CuPd₃ in Pm3̄m by PBEsol → directionally averaged linear coefficient of thermal expansion (CTE) at 300 K 11.02 ppm/K, macroscopic Grüneisen parameter at 300 K 2.201, heat capacity at constant pressure (300 K) 99.60 J/(mol K), entropy at 298.15 K 137.80 J/(mol K)
Ti₃Ru₂Os in P3̄m1 by PET-OMAD-S (machine-learned potential) → directionally averaged linear coefficient of thermal expansion (CTE) at 300 K 7.421 ppm/K, macroscopic Grüneisen parameter at 300 K 1.794, heat capacity at constant pressure (300 K) 138.66 J/(mol K), entropy at 298.15 K 164.70 J/(mol K)
NaCl-type CaSe by LDA → directionally averaged linear coefficient of thermal expansion (CTE) at 300 K 13.61 ppm/K, macroscopic Grüneisen parameter at 300 K 1.451, heat capacity at constant pressure (300 K) 48.20 J/(mol K), entropy at 298.15 K 67.72 J/(mol K) [experiment: heat capacity = 11.5 cal/(mol K) (298.15 K), standard entropy = 67 J/(mol K) (single crystal, 298 K)]
ScTiRu2 in P4/mmm by PET-OMAD-S (machine-learned potential) → directionally averaged linear coefficient of thermal expansion (CTE) at 300 K 8.552 ppm/K, macroscopic Grüneisen parameter at 300 K 1.714, heat capacity at constant pressure (300 K) 93.44 J/(mol K), entropy at 298.15 K 115.52 J/(mol K)
layered LiRhO2 in R-3m by PBEsol → directionally averaged linear coefficient of thermal expansion (CTE) at 300 K 15.51 ppm/K, macroscopic Grüneisen parameter at 300 K 1.702, heat capacity at constant pressure (300 K) 79.20 J/(mol K), entropy at 298.15 K 68.40 J/(mol K)
fcc Ir in Fm-3m by PBEsol → directionally averaged linear coefficient of thermal expansion (CTE) at 300 K 6.080 ppm/K, macroscopic Grüneisen parameter at 300 K 2.466, heat capacity at constant pressure (300 K) 24.88 J/(mol K), entropy at 298.15 K 35.05 J/(mol K) [experiment: linear thermal expansion coefficient = 6.6 10⁻⁶/K (fcc, 293 K), Grüneisen parameter = 1.97, heat capacity = 25.6 J/(mol K) (293 K), standard entropy = 36.4 J/(mol K) (fcc, 298 K)]
Ba₂SeS in P4/mmm by PBEsol → directionally averaged linear coefficient of thermal expansion (CTE) at 300 K 13.99 ppm/K, macroscopic Grüneisen parameter at 300 K 1.511, heat capacity at constant pressure (300 K) 98.96 J/(mol K), entropy at 298.15 K 170.80 J/(mol K)
diamond-cubic Ge in Fd3̄m by PET-OMAD-S (machine-learned potential) → directionally averaged linear coefficient of thermal expansion (CTE) at 300 K 5.951 ppm/K, macroscopic Grüneisen parameter at 300 K 0.669, heat capacity at constant pressure (300 K) 23.26 J/(mol K), entropy at 298.15 K 32.88 J/(mol K) [experiment: linear thermal expansion coefficient = 5.8 10⁻⁶/K (diamond), Grüneisen parameter = 0.785 (295 K, from compiled thermal expansion), heat capacity = 23.4 J/(mol K) (diamond, 298 K), standard entropy = 31.09 J/(mol K) (cubic, 298.15 K)]
rock-salt YS, at 1 GPa by PBEsol → directionally averaged linear coefficient of thermal expansion (CTE) at 300 K 10.27 ppm/K, macroscopic Grüneisen parameter at 300 K 1.760, heat capacity at constant pressure (300 K) 46.78 J/(mol K), entropy at 298.15 K 58.96 J/(mol K)
NbAs₂ in C2/m by PBEsol → directionally averaged linear coefficient of thermal expansion (CTE) at 300 K 6.872 ppm/K, macroscopic Grüneisen parameter at 300 K 1.318, heat capacity at constant pressure (300 K) 69.72 J/(mol K), entropy at 298.15 K 85.50 J/(mol K)
Ca3MgS4 in Pm-3m by PBEsol → directionally averaged linear coefficient of thermal expansion (CTE) at 300 K 19.81 ppm/K, macroscopic Grüneisen parameter at 300 K 2.143, heat capacity at constant pressure (300 K) 190.80 J/(mol K), entropy at 298.15 K 232.08 J/(mol K)
zinc-blende InP by PBEsol → directionally averaged linear coefficient of thermal expansion (CTE) at 300 K 4.508 ppm/K, macroscopic Grüneisen parameter at 300 K 0.610, heat capacity at constant pressure (300 K) 45.32 J/(mol K), entropy at 298.15 K 64.54 J/(mol K) [experiment: linear thermal expansion coefficient = 4.75 10⁻⁶/K (288 to 923 K), Grüneisen parameter = 0.6 (high-temperature value, thermal expansion), heat capacity = 45.12 J/(mol K) (300 K, calorimetry), standard entropy = 62.1 J/(mol K) (298.15 K, adiabatic calorimetry)]
MgZn₃O₄ in Pm3̄m by PBEsol → directionally averaged linear coefficient of thermal expansion (CTE) at 300 K 12.86 ppm/K, macroscopic Grüneisen parameter at 300 K 1.942, heat capacity at constant pressure (300 K) 170.88 J/(mol K), entropy at 298.15 K 170.96 J/(mol K)
Al₂SbAs in P4̄m2 by PBE → directionally averaged linear coefficient of thermal expansion (CTE) at 300 K 5.131 ppm/K, macroscopic Grüneisen parameter at 300 K 0.624, heat capacity at constant pressure (300 K) 90.64 J/(mol K), entropy at 298.15 K 123.00 J/(mol K)
rock-salt LiCl by LDA → directionally averaged linear coefficient of thermal expansion (CTE) at 300 K 35.84 ppm/K, macroscopic Grüneisen parameter at 300 K 1.806, heat capacity at constant pressure (300 K) 48.00 J/(mol K), entropy at 298.15 K 54.62 J/(mol K) [experiment: linear thermal expansion coefficient = 44 10⁻⁶/K, Grüneisen parameter = 1.54 (expansion), heat capacity = 50.04 J/(mol K), standard entropy = 59.3 J/(mol K) (298.15 K, evaluated compilation)]
rock-salt KF by LDA → directionally averaged linear coefficient of thermal expansion (CTE) at 300 K 25.66 ppm/K, macroscopic Grüneisen parameter at 300 K 1.522, heat capacity at constant pressure (300 K) 48.28 J/(mol K), entropy at 298.15 K 62.04 J/(mol K) [experiment: linear thermal expansion coefficient = 31.2 10⁻⁶/K (rocksalt, 293 K), Grüneisen parameter = 1.5, heat capacity = 49.04 J/(mol K) (298 K), standard entropy = 66.55 J/(mol K) (298 K)]